Simulation summary

- Cu1 Li1 Mg3 Ni3 O8 (space group C2/m, monoclinic): r²SCAN+U V/N 9.0 Å³ per atom
- Ag1 O4 Pd1 Sb1 (space group Imma, orthorhombic): r²SCAN V/N 13.6 Å³ per atom
- C5H5Cl3Hf (space group P2_1/m, monoclinic), pressurized to 1.5 GPa: r²SCAN+D3(BJ) V/N 13.3 Å³ per atom
- Ag1 Ca1 Sb1 (space group P6_3mc, hexagonal): r²SCAN+rVV10 V/N 24.6 Å³ per atom; vs expt.: Ag1 Ca1 Sb1 (Pnma): volume = 24.75 Å³/atom (diffraction)
- Fe2 Mn1 Pd1 (space group Fm-3m, cubic): MS-PBEl V/N 13.2 Å³ per atom
- Ca2 N1 Pt1 Ru1 (space group P4/mmm, tetragonal): r²SCAN V/N 17.9 Å³ per atom
- Ga1 Pd2 Zr1 (space group Fm-3m, cubic): HSE12 V/N 16.4 Å³ per atom
- In4Se3 (space group Pnnm): GGA-PBE V/N 29.4 Å³ per atom
- O3 Sn1 W1 (space group P1, triclinic): r²SCAN+rVV10 V/N 14.7 Å³ per atom
- As2 Cs2 P1 (space group Fmmm, orthorhombic): PET-OMat-S (machine-learned potential) V/N 41.0 Å³ per atom
- V4SiSe8 (space group F-43m): r²SCAN V/N 20.7 Å³ per atom
- Bi1 Ga1 S1 (space group C2/m, monoclinic): BEEF-vdW V/N 30.4 Å³ per atom
- As1 Cd1 Cl6 K1 (space group P312, trigonal): r²SCAN+rVV10 V/N 28.2 Å³ per atom
- C20H10CoN12 (space group P-1): r²SCAN+rVV10 V/N 11.4 Å³ per atom; vs expt.: volume = 12.17 Å³/atom (298 K, diffraction)
- Ni1 Pt6 Ru1 (space group C2/m, monoclinic): r²SCAN V/N 14.7 Å³ per atom
- AgSn2Bi (space group P4/mmm): r²SCAN+rVV10 V/N 25.3 Å³ per atom
- Hg1 I3 K3 (space group R-3, rhombohedral): r²SCAN+rVV10 V/N 46.5 Å³ per atom
- La2PdSn2 (space group C2/m): r²SCAN V/N 28.6 Å³ per atom
- V2Co3Ni (space group Cmmm), at 10 GPa: HSE V/N 10.4 Å³ per atom
- Ac6 O12 Tc1 (space group R-3, rhombohedral): r²SCAN V/N 17.6 Å³ per atom
- Co1 Cr2 Ir2 Ni1 (space group Pm, monoclinic), 1/1 SL: MACE-MPA-0 (machine-learned potential) V/N 12.2 Å³ per atom
- Fe2 Ir5 Ni1 (space group I4/mmm, tetragonal): r²SCAN V/N 13.4 Å³ per atom
- B3 In1 N1 P3 (space group Pm, monoclinic), pressurized to 3 GPa: r²SCAN V/N 13.0 Å³ per atom
- PtSe (space group R-3m): rev-vdW-DF2 V/N 21.0 Å³ per atom
- CaGa2Se2S2 (space group Cccm): r²SCANh V/N 23.9 Å³ per atom
- NiAuPb2 (space group P-3m1), -2.4% biaxial strain in the (10-10) plane: PET-MAD-S 1.6 (machine-learned potential) V/N 21.4 Å³ per atom
- As1 Ge1 Ir1 Pt1 S2 (space group Pc, monoclinic): r²SCAN+rVV10 V/N 16.6 Å³ per atom
- Bi2 Ca2 Cs1 K1 (space group P4mm, tetragonal): r²SCAN+rVV10 V/N 42.5 Å³ per atom
- Al1 Ir1 Ru1 Zr1 (space group Imm2, orthorhombic): MACE-MPA-0 (machine-learned potential) V/N 15.7 Å³ per atom
- Hf1 Se4 Sr2 (space group I4/mmm, tetragonal): GGA-PBEsol V/N 28.6 Å³ per atom
- Mg2 Pd1 Sn1 (space group F-43m, cubic): r²SCAN V/N 18.6 Å³ per atom
- Ag2 Cl6 K1 P1 (space group R3, rhombohedral): r²SCAN+D3(BJ) (remark: doubtful) V/N 30.5 Å³ per atom